Calculated properties

Cd4SSe2Te [P4/mmm], under an applied pressure of 4.5 GPa | r2SCAN | lattice constant a 3.996 angstrom | unit-cell parameter c 11.23 angstrom | volumetric mass density 7.106 g cm⁻³ | average nearest-neighbor distance 2.710 angstrom | shortest bond length from Te to its first coordination sphere 2.825 angstrom | largest Te–ligand distance in the first coordination shell 2.996 angstrom
Co2VGa [Fm-3m] | PBEsol | lattice constant a 5.684 angstrom [experiment: a = 5.779 Å]
GeSiC [I-4m2] | r2SCAN | lattice constant a 3.383 angstrom | unit-cell parameter c 14.65 angstrom
BaTiAs2O8 [C2/m] | HSE06 | lattice constant a 8.474 angstrom | b 5.430 angstrom | unit-cell parameter c 7.847 angstrom | volumetric mass density 4.268 g cm⁻³ | average nearest-neighbor distance 1.783 angstrom | conventional unit cell angle β 93.58 degrees
C20H16Br4FeS8Se8 [P-1], -1.6% biaxial strain in the (010) plane | r2SCAN+D3(BJ) | lattice constant a 6.551 angstrom | b 8.261 angstrom | unit-cell parameter c 32.69 angstrom | volumetric mass density 2.862 g cm⁻³ | average nearest-neighbor distance 1.459 angstrom | shortest bond length from Fe to its first coordination sphere 2.342 angstrom
hexagonal YInO3 [P63cm] | r2SCANh | lattice constant a 6.271 angstrom | unit-cell parameter c 12.250 angstrom [experiment: a = 6.273, c = 12.256 Å (powder X-ray diffraction)]
Sc2PN [P4/mmm], under an applied pressure of 4.5 GPa | r2SCAN | lattice constant a 3.458 angstrom | unit-cell parameter c 4.937 angstrom | volumetric mass density 3.795 g cm⁻³ | average nearest-neighbor distance 2.445 angstrom | shortest bond length from N to its first coordination sphere 2.445 angstrom | largest N–ligand distance in the first coordination shell 2.468 angstrom
GdB6 [Pm-3m] | LAK | lattice constant a 4.112 angstrom [experiment: a = 4.107 Å]
Ir2Al8Ge [C2/m] | r2SCAN | lattice constant a 6.929 angstrom | b 14.25 angstrom | unit-cell parameter c 4.702 angstrom | conventional unit cell angle β 132.6 degrees
Hf2ZrVN4 [R3m], scandium incorporated on the hafnium sublattice (Sc_Hf) (site 2 of 2), 1-in-8 replacement | PBEsol (remark: doubtful: the cells may differ in a second way, such as a distortion that only some of them made, so their differences needn't come from the stated change) | lattice constant a 3.137 angstrom | unit-cell parameter c 30.30 angstrom | average distance from the dopant site to its 6 nearest neighbors 2.220 angstrom | volume change per atom -0.192 %
Rb2TlTb3S6 [C2/m], under an applied pressure of 1 GPa | PBEsol | lattice constant a 6.909 angstrom | b 11.96 angstrom | unit-cell parameter c 7.779 angstrom | volumetric mass density 5.648 g cm⁻³ | average nearest-neighbor distance 2.846 angstrom | shortest bond length from Tl to its first coordination sphere 3.202 angstrom
VAu2 [Cmcm], biaxially strained by +3.6% in the (010) plane | PBEsol | lattice constant a 8.720 angstrom | b 4.672 angstrom | unit-cell parameter c 4.950 angstrom | volumetric mass density 14.65 g cm⁻³ | average nearest-neighbor distance 2.728 angstrom | shortest bond length from Au to its first coordination sphere 2.728 angstrom [experiment: VAu2 (Cmcm): a = 8.482, b = 4.81, c = 4.684 Å (diffraction, on the paper's own axes)]
HfNiSi2 [P21/m] | PBEsol (remark: doubtful: the k-mesh, or the interpolation on it, may be too coarse) | lattice constant a 3.617 angstrom | b 3.785 angstrom
calcite CaCO3 | r2SCAN+rVV10 | lattice constant a 4.994 angstrom | unit-cell parameter c 16.804 angstrom [experiment: a = 4.98, c = 17.02 Å (calcite)]
CdHgTe2 [P3121], indium incorporated on the mercury sublattice (InHg), 1-in-9 replacement | r2SCAN | lattice constant a 4.582 angstrom | unit-cell parameter c 21.19 angstrom | average distance from the dopant site to its 2 nearest neighbors 2.959 angstrom | volume change per atom -0.944 %
Ga2AlBP3Sb [P3m1] | r2SCAN | lattice constant a 3.808 angstrom | unit-cell parameter c 12.77 angstrom | volumetric mass density 4.059 g cm⁻³ | average nearest-neighbor distance 2.315 angstrom | shortest bond length from Sb to its first coordination sphere 2.301 angstrom | largest Sb–ligand distance in the first coordination shell 2.513 angstrom